- K2GeF6 (#164): r2SCAN volume 14 Å3/atom [expt.: volume 14.13 Å³/atom (diffraction)]
- Sn3O4 (#14): r2SCAN+rVV10 DOS effective mass of electrons mde 1.04 m₀, smallest principal value of the conduction-band effective mass tensor 0.29 m₀, maximum directional electron effective mass 1.13 m₀, vertical energy gap from the conduction band edge to the next band up 1.01 eV, DOS effective mass md* for holes 3.70 m₀, lowest hole effective mass in any crystal direction 1.24 m₀
- NaMn2N3 (Cmc21): r2SCAN volume 12 Å3/atom
- CdHgTe2 (#156), +1% [11-20] uniaxial strain, lateral dimensions fixed: PBEsol energy relative to the unstrained structure 0.619 meV/atom, stress along the uniaxial loading direction (positive for tension) 0.582 GPa
- NaCl-type MgSe, under 3 GPa pressure: PBEsol G_VRH 49.75 GPa, E_VRH 122.8 GPa, C11 154.2 GPa, C12 38.55 GPa, C44 45.00 GPa
- BiMg2O2(PO4) (#63): r2SCAN ρ 5.19 g/cm³, energy above the convex hull of competing phases -21 meV/atom, cohesive energy (E_coh) 5.11 eV atom⁻¹
- rock-salt NbC (#225): r2SCAN heat of formation -0.7 eV atom⁻¹ [expt.: formation enthalpy -33.6 kcal/mol (cubic)]
- Sb2O2BrI (#99): B3LYP theoretical E_gap 2.4 eV
- TaNb2CN2 (#187): r2SCAN ρλ figure of merit for c-axis transport 74.44 10⁻¹⁶ Ω m², polycrystalline Poisson's ratio ν (Hill average) 0.238, speed of sound (longitudinal, polycrystalline) 7.587 km/s, isotropic aggregate VS 4.447 km/s, Debye characteristic temperature from elastic data 659.3 K
- RuSe2 (Pnnm): r2SCAN+rVV10 heat of formation -0.5 eV atom⁻¹ [expt.: RuSe2 (Pa-3): formation enthalpy -160 kJ/mol (at 298 K, from decomposition pressures)]
- defect chalcopyrite ZnAl2Te4: r2SCAN heat of formation -0.6 eV atom⁻¹
- MgGeN2 (#160), (0001) plane strained biaxially by -0.75%: MACE-MPA-0 (machine-learned potential) energy relative to the unstrained structure 1.319 meV/atom, mean biaxial stress (tension positive) -2.276 GPa
- BaHg2P2 (#141): r2SCAN ρ 6.51 g/cm³, energy above the convex hull of competing phases 28 meV/atom, cohesive energy (E_coh) 2.52 eV atom⁻¹
- Lu2SeF4 (P4/mbm): r2SCAN heat of formation -3.8 eV atom⁻¹
- Cs3NiO2(O2)2 (#5): r2SCAN+U heat of formation -1.1 eV atom⁻¹
- KAg2PS4 (#121): r2SCAN volume 23 Å3/atom [expt.: volume 22.56 Å³/atom (diffraction)]